Computed values

[DFT-PBEsol] NiCoW2Si2 (space group R-3m, no. 166): formation enthalpy = 0.1 eV per atom
[optB88-vdW] Zn2AuLaSi (space group Imm2, no. 44) (remark: doubtful: it includes the strain energy of another functional's geometry): formation enthalpy = -0.5 eV per atom
[DFT-r2SCAN] Cr6CN3 (space group P1): formation enthalpy = -0.3 eV per atom
[r2SCAN+rVV10] BiNaFr2Br6 (space group Fm-3m, no. 225): formation enthalpy = -1.5 eV per atom
[MS2] γ-AlTi: formation enthalpy = -0.4 eV per atom; vs lab value: formation enthalpy = -72.7 kJ/mol
[r2SCAN+rVV10] BaAl2Se4 (space group I4/m): formation enthalpy = -1.5 eV per atom
[DFT-r2SCAN] TaZr2Si2 (space group P4/mbm, no. 127): formation enthalpy = -0.9 eV per atom
[r2SCAN+rVV10] Sn2CaSb2 (space group R-3m, no. 166): formation enthalpy = -0.5 eV per atom
[DFT-r2SCAN] Al2GaCu9 (space group P4/mmm, no. 123): formation enthalpy = -0.2 eV per atom
[r2SCAN+U] BaCr0.75Co0.25P2O7 (space group P-1), random alloy: formation enthalpy = -2.7 eV per atom
[r2SCAN+rVV10] BiPbNaSe3 (space group Imm2, no. 44): formation enthalpy = -0.8 eV per atom
[r2SCAN+rVV10] Cd4SSe2Te (space group Pmm2, no. 25) (remark: doubtful: it includes the strain energy of another functional's geometry): formation enthalpy = -0.7 eV per atom
[r2SCAN+rVV10] RhBa4S (space group C2/m, no. 12): formation enthalpy = -0.9 eV per atom
[DFT-r2SCAN] Ni5Ge3 (space group C2/c, no. 15): formation enthalpy = -0.3 eV per atom
[r2SCAN+D3(BJ)-ATM] Hg3MgSeTe3 (space group R3m, no. 160): formation enthalpy = -0.4 eV per atom
[r2SCAN-L] SnGa4Ca5 (space group P4/mmm, no. 123) (remark: doubtful: it includes the strain energy of another functional's geometry): formation enthalpy = -0.5 eV per atom
[RPBE] Sn5Ba (space group P6/mmm, no. 191): formation enthalpy = -0.3 eV per atom
[DFT-r2SCAN] HgSrKSb (space group F-43m, no. 216): formation enthalpy = -0.8 eV per atom
[DFT-r2SCAN] GaSr2Ba (space group P4/mmm, no. 123): formation enthalpy = -0.2 eV per atom
[SevenNet-0 (machine-learned potential)] GdOF (space group P4/nmm, no. 129): formation enthalpy = -3.7 eV per atom; vs lab value: GdOF (R-3m): formation enthalpy = -1201 kJ/mol (powder, 298 K, oxide melt drop solution calorimetry)
[DFT-HSE06] Al2Fe7 (space group P-3m1, no. 164): formation enthalpy = -0.1 eV per atom
[DFT-r2SCAN] InZnHfSc (space group P4mm, no. 99): formation enthalpy = -0.3 eV per atom
[vdW-DF2] vacancy-ordered double perovskite SnRb2Br6: formation enthalpy = -1.2 eV per atom
[DFT-r2SCAN] Ta2CdN3 (space group P6_3/mcm, no. 193): formation enthalpy = -0.7 eV per atom
[r2SCAN+rVV10] TiTaTe4 (space group P-3m1): formation enthalpy = -0.6 eV per atom
[DFT-PBEsol] FeCeSi2 (space group Cmcm, no. 63): formation enthalpy = -0.7 eV per atom
[r2SCAN+U] Mn2ZrSnO6 (space group R3): formation enthalpy = -2.5 eV per atom
[DFT-PBEsol] Ni2SrSi2 (space group I4/mmm, no. 139): formation enthalpy = -0.6 eV per atom
[DFT (LDA)] Hg3Cd2S2Te3 (space group Imm2, no. 44) (remark: doubtful: it includes the strain energy of another functional's geometry): formation enthalpy = -0.2 eV per atom
[DFT-PBEsol] MgSc2SiO6 (space group P-6m2): formation enthalpy = -3.0 eV per atom
[DFT-HSE06] Ga3Ge2 (space group R-3m, no. 166) (remark: doubtful: it relaxed to a cell whose proportions differ from the given one's by over 8%): formation enthalpy = 0.2 eV per atom
[DFT-r2SCAN] Ga5InPd (space group P4/mmm, no. 123): formation enthalpy = -0.1 eV per atom